Simulation summary

## Ag2AsSe3 [No. 44]
r2SCAN results
density: 5.66 g/cm³
energy above competing phases: 38 meV/atom
cohesive energy: 2.80 eV/atom
states at Fermi level: 0.47 per eV per atom

## C5H10N2O6 [No. 4]
rVV10 results
volume: 8.8 Å³/atom
expt.: volume = 9.01 Å³/atom (80 K, diffraction)

## YCoSn [Pnma]
r2SCAN results
plasma frequency: 1.49 eV
rms Fermi velocity: 1.86 ×10⁵ m/s
resistivity times mean free path: 45.8 ×10⁻¹⁶ Ω m²
lowest plasma frequency: 1.32 eV
highest plasma frequency: 1.61 eV
resistivity times mean free path along best axis: 42.2 ×10⁻¹⁶ Ω m²

## La3Si2O [No. 15]
r2SCAN results
permittivity at 633 nm (ε1): 8.5
permittivity at 633 nm (ε2): 13

## InAlNSb [No. 11]
AM05 results
density of states within about 0.2 eV of the Fermi level: 0.185 states/eV per atom

## intermetallic VPd2Pt [No. 123], -0.8% (100) biaxial strain
r2SCAN+SOC results
density of states within about 0.2 eV of the Fermi level: 0.858 states/eV per atom
largest spin moment on one atom: 1.652 μB
largest orbital moment on one atom, in size: 0.069 μB

## Al3BN4 [No. 8], mobile electrons
HSE06 + spin-orbit coupling results
highest power factor over relaxation time (300 K): 8.7 ×10¹⁰ W/(m K² s)
highest power factor over relaxation time (600 K): 28 ×10¹⁰ W/(m K² s)
highest power factor over relaxation time (900 K): 53 ×10¹⁰ W/(m K² s)

## intermetallic DyNiIn2 [No. 63]
r2SCAN results
volume: 20.4 Å³/atom

## CaNiMoO(PO4)2 [No. 62]
r2SCAN+U results
energy above hull: 9 meV/atom
density: 3.83 g/cm³

## α-boron trioxide, hole carriers
HSE06 + spin-orbit coupling results
remark: The holes are so heavy that they may hop rather than move in bands, which the calculation assumes
Seebeck coefficient at 600 K (doping 1e+18 per cm³): 912 μV/K
Seebeck coefficient at 600 K (doping 1e+19 per cm³): 714 μV/K
Seebeck coefficient at 600 K (doping 1e+20 per cm³): 515 μV/K
Seebeck coefficient at 600 K (doping 1e+21 per cm³): 318 μV/K

## LiCu5Br6 (lithium copper bromide) [No. 156]
HSE06 results
calculated band gap: 2.75 eV

## CuRh2O4 [I41/amd], neutral Cu vacancy, Cu-rich
r2SCAN results
defect formation energy: 1.54 eV

## trichlorosulfonium tetrachloroaluminate [No. 7]
diffusion Monte Carlo on cohesion (with LDA's fixed nodes) results
cohesive energy by diffusion Monte Carlo: 2.73 eV per atom

## Fe7Si2O12 [No. 15]
r2SCAN+U shifted to the HSE06 gap results
calculated onset above band gap: 0.08 eV
onset of direct absorption at 10 per μm: 1.42 eV
direct absorption at 589 nm: 11 per μm
efficiency of an ideal solar cell 0.5 μm thick by direct absorption: 24.9 %

## V6Ru5Ir [P2/m]
r2SCAN results
calculated band gap: 0.00 eV

## Pd(111) (Fm-3m) on GeS(100) (Pnma)
r2SCAN+rVV10 results
remark: this method failed a lab check: work of separation
work of separation: 1.78 J/m²